compound; symmetry; system; experiment; method; remark; result
MgLi2Br4; Cmmm, #65; aluminum-on-magnesium substitution, in the growth regime where the defect forms most readily; -; r²SCAN with HSE06 band edges; further charges may be stable; formation energy for E_F in the middle of the band gap 0.27 eV
Sn3Zr5Si; P63/mcm, #193; -; -; r²SCAN+rVV10; -; "middle principal plasma frequency normalised by the highest 0.56; flat-surface solar absorptance 48 %; visible light transmittance of a film 10 nm thick 24 %; LSPR quality factor −ε′/ε″ (λ = 633 nm) 0.00; R at 633 nm 53 %; difference in %R between polarizations (λ = 633 nm) 0 points"
TiMnO3; R3c; -; ordered moment 3.9 μB (for Mn, 2 K, neutron diffraction); r2SCAN meta-GGA; -; largest local spin magnetic moment μ_spin 4.431 Bohr magnetons
AuAsAt; P-1, #2; -; -; r²SCAN+rVV10; -; effective mass of electrons 0.43 m0
AuK2H5; I4mm, #107; -; -; HSE06 hybrid DFT; -; theoretical E_g (direct) 2.594 eV
Zn3CuAgLa; P-6m2, #187; neutral vacant zinc site, 36-atom supercell, referenced to the pure elements; -; r2SCAN meta-GGA; -; E_form 1.31 eV
GaInZn3O6; R3m, #160; -; -; DFT (PBEsol); without LO-TO splitting; highest phonon wavenumber at q = 0 (without LO–TO splitting) 617 1/cm
C7H7N3O3; Pmn21, #31; -; -; r²SCAN+rVV10; -; theoretical E_gap 2.07 eV
Ba4MgGe2N6; Fddd; -; -; r2SCAN meta-GGA; -; highest infrared-active longitudinal optical mode frequency 754 1/cm
Ba(OH)2·3H2O; Pnma, #62; electrons; -; r²SCAN + spin-orbit coupling; -; "Seebeck coefficient at 300 K and a carrier concentration of 1e+18 cm⁻³ -394 μV K⁻¹; Seebeck coefficient at 300 K and a carrier concentration of 1e+19 cm⁻³ -204 μV K⁻¹; Seebeck coefficient at 300 K and a carrier concentration of 1e+20 cm⁻³ -63 μV K⁻¹"
Co2Nd2SiC; Immm, #71; -; -; r2SCAN meta-GGA; -; "lightness in the CIE L*a*b* color space 77; CIELAB a* -3; b* value 8; metric chroma C*_ab 9"
Hf4CaSr3O12; Pm, #6; -; -; HSE06 with spin-orbit coupling; -; "uniaxial spin fraction at the CB edge (HSE06) 58 %; HSE06 spin-splitting energy ΔE at the CBM 2 meV; HSE06 split-off energy at the conduction band minimum 0.217 eV; HSE06 band-gap energy (SOC included) 5.81 eV; fraction of the valence-band-edge spin texture along a single axis (HSE06) 99 %; VBM spin splitting (HSE06) 3 meV"